Computed values

## CaLa₂Bi₂HfO₄ [No. 38], pH: 7
a Pourbaix diagram (r2SCAN, with tabulated energies of ions and oxides) results
driving force to decompose in water at pH 7 and 1.23 V: 1.78 eV per atom
share of its atoms other than O and H that dissolve or leave as gas at pH 7 and 1.23 V: 50 %
volume of the solids with oxygen that it turns into at pH 7 and 1.23 V, over its own: 0.6